{"formula": "lanthanum yttrium sulfide", "sg": "P21/m", "xc": "DFT-r2SCAN", "hole effective mass at 13° from the normal to the bc plane [m_0]": 0.46, "hole effective mass along the b axis [m_0]": 1.2, "m_h* (13° from c) [m_0]": 1.7}
{"formula": "zirconium titanate", "sg": "P2/c", "xc": "DFT-r2SCAN", "hole Fröhlich polaron binding energy [meV]": 232, "electron Fröhlich polaron binding energy [meV]": 260}
{"formula": "TaWRu6", "sg": "P4/mmm", "xc": "PET-OMAD-S (machine-learned potential)", "formation energy from the elements [eV/atom]": -0.12}
{"formula": "Nb2CoIr9", "sg": "P4/mmm", "xc": "DFT-HSE06", "computed bandgap energy [eV]": 0.00}
{"formula": "CaAl12", "sg": "I4/mmm", "xc": "DFT-r2SCAN", "elastic tensor component C11 [GPa]": 136, "elastic tensor component C12 [GPa]": 45.2, "elastic tensor component C13 [GPa]": 55.3, "elastic tensor component C33 [GPa]": 117, "elastic tensor component C44 [GPa]": 31.7, "elastic tensor component C66 [GPa]": 23.0}
{"formula": "HfIrCoAl", "sg": "F-43m", "case": "(110) face, 6.5 Å thick", "xc": "DFT-HSE06", "remark": "doubtful: it includes the strain energy of another functional's geometry", "specific surface energy [J/m2]": 2.32}
{"formula": "stannite-type CuZn2InSe4", "case": "copper antisite on the zinc site", "xc": "r2SCAN with HSE06 band edges", "no. of unpaired electrons for defect charge 0": 1, "no. of unpaired electrons for defect charge -1": 0.00}
{"formula": "strontium magnesium tungstate", "sg": "I4/m", "case": "oxygen-site fluorine, 8h position, fractional coordinates 0.22, 0.29, 0", "xc": "r2SCAN with HSE06 band edges", "remark": "further charges may be stable", "ZPL for capture of a valence-band hole (initial charge state 0) [eV]": 3.67, "lattice reorganization energy λ (h⁺ capture, initial q = 0) [eV]": 0.96, "average phonon energy for hole capture in charge state 0 [meV]": 82, "lower bound on the electron–phonon coupling strength (Huang–Rhys S) for hole capture at defect charge 0": 11.7, "ΔE_b (classical, nonradiative hole capture, q = 0) [eV]": 1.93, "photoluminescence peak energy for radiative recombination of a valence-band hole with the defect in charge state 0 [eV]": 2.72}
{"formula": "Ti5TaCo6", "sg": "Cmmm", "xc": "DFT-r2SCAN", "DOS at E_F with SOC [per eV per atom]": 0.68, "SOC-corrected cohesive energy [eV/atom]": 5.24}
{"formula": "HfNi4P2", "sg": "P42/mnm", "case": "dilute Mn impurity", "xc": "DFT-r2SCAN", "remark": "it replaces Hf", "E_sol at the solubility limit [eV]": 0.35, "volume change ΔV [Å³ per solute atom]": -1.2, "μ_solute [μ_B]": 4.1}
{"formula": "PrGaO3", "sg": "Pm-3m", "xc": "DFT (LDA)", "density of states N(E) averaged over approximately E_F ± 0.2 eV [states/eV per atom]": 2.075, "spin polarization ratio near the Fermi energy [%]": 100, "maximum local spin moment [μ_B]": 1.968}
{"formula": "Cs2NiFeO4", "sg": "P21", "xc": "r2SCAN+U", "average volume per atom [Å³ per atom]": 18.1}
{"formula": "V7Ni", "sg": "I4/mmm", "xc": "DFT-r2SCAN", "occupation n_3d per V atom": 4.0, "centre of gravity of the occupied V 3d states with respect to the Fermi energy [eV]": -1.56, "occupation n_3d per Ni atom": 8.7, "centre of gravity of the occupied Ni 3d states with respect to the Fermi energy [eV]": -2.72}
{"formula": "C17H19NO2", "sg": "Cc", "xc": "r2SCAN+rVV10", "V_zz(N) [×10²¹ V/m²]": -9.80, "quadrupole asymmetry parameter for nitrogen": 0.10, "absolute value of eQV_zz/h at the nitrogen nucleus [MHz]": 4.85, "max. NQR freq. (N) [MHz]": 3.75}
{"formula": "tetragonal barium titanium oxide", "case": "barium-site tungsten", "xc": "DFT-HSE06", "remark": "By its imaginary polar vibration the perfect crystal would distort at 0 K, and these numbers are for the undistorted form", "average phonon energy for hole capture in charge state +3 [meV]": 75}
{"formula": "C8H14O4", "sg": "P1", "case": "(010)-plane biaxial strain: +0.5%", "xc": "HSE06+D3(BJ)", "computed bandgap energy [eV]": 6.79}
{"formula": "Lu4C3", "sg": "I-43d", "xc": "DFT-r2SCAN", "lowest optical-branch frequency at the BZ center (negative for an imaginary mode) [1/cm]": 69.38}
{"formula": "SrAu2ZnSn", "sg": "I-4m2", "case": "(100) surface, 4.4 Å film", "xc": "HISS", "computed bandgap energy [eV]": 0.00}
{"formula": "TiTa2AlC2", "sg": "P63/mmc", "xc": "DFT-HSE06", "density of states N(E) averaged over approximately E_F ± 0.4 eV [states/eV per atom]": 0.230}
{"formula": "γ-tungstic oxide", "case": "at a temperature of 300 K", "xc": "DFT-r2SCAN", "phonon thermal conductivity along the a axis [W/mK]": 10, "phonon thermal conductivity along b [W/mK]": 5.9, "phonon thermal conductivity parallel to c [W/mK]": 7.3}
{"formula": "RaSrPdF6", "sg": "Aea2", "xc": "DFT-r2SCAN", "average volume per atom [Å³ per atom]": 17.5}
{"formula": "Sr3BiP", "sg": "Pnma", "xc": "r2SCAN+rVV10", "average frequency weighted by the Sr partial VDOS [1/cm]": 101, "average frequency weighted by the Bi partial VDOS [1/cm]": 59, "average frequency weighted by the P partial VDOS [1/cm]": 225}
{"formula": "Cs2HgZn2H6", "sg": "P-1", "xc": "DFT-r2SCAN", "absolute value of eQV_zz/h at the zinc nucleus [MHz]": 33.6, "max. NQR freq. (Zn) [MHz]": 9.46}
{"formula": "SnTc2O8", "sg": "P-3", "xc": "vdW-DF3-opt2", "density ρ [g cm⁻³]": 3.60, "formation energy with respect to competing phases [meV per atom]": 114}
{"formula": "Ti6NbMo2", "sg": "P-3m1", "xc": "DFT-r2SCAN", "remark": "metallic, and in good metals electrons carry most of the heat", "B/G": 3.75, "longitudinal sound velocity [km s⁻¹]": 5.46, "transverse sound velocity [km s⁻¹]": 2.42, "average sound velocity [km s⁻¹]": 2.73, "Θ_D [K]": 318, "minimum lattice thermal conductivity [W/mK]": 0.88}
{"formula": "PrSF", "sg": "P4/nmm", "case": "hole-type charge carriers", "xc": "DFT-HSE06", "highest power factor normalised by the relaxation time at 300 K [×10¹⁰ W/(m K² s)]": 18, "highest power factor normalised by the relaxation time at 600 K [×10¹⁰ W/(m K² s)]": 37, "highest power factor normalised by the relaxation time at 900 K [×10¹⁰ W/(m K² s)]": 64}
{"formula": "Ba3Pd4In4", "sg": "Immm", "xc": "DFT-r2SCAN", "average volume per atom [Å³ per atom]": 25.7}
{"formula": "Ag26W7O34", "sg": "P2", "xc": "DFT-HSE06", "average volume per atom [Å³ per atom]": 15.7}
{"formula": "AuZn5", "sg": "Cmmm", "xc": "DFT-PBEsol", "remark": "doubtful: two programs disagree under PBEsol", "refractive index at 193 nm": 0.553}
{"formula": "ZrNiSn", "sg": "P63mc", "experiment": "ZrNiSn (F-43m): band gap = 0.46 eV (activation of high-temperature resistivity)", "xc": "DFT-HSE06", "computed bandgap energy [eV]": 0.00}
{"formula": "RbSrGeCl5", "sg": "C2/c", "xc": "r2SCAN+rVV10", "hull distance [meV per atom]": 107, "energy of cohesion [eV/atom]": 3.65, "density ρ [g cm⁻³]": 2.72}
{"formula": "PdAu6In", "sg": "P-6m2", "xc": "DFT-r2SCAN", "DOS(E_F) [per eV per atom]": 0.31}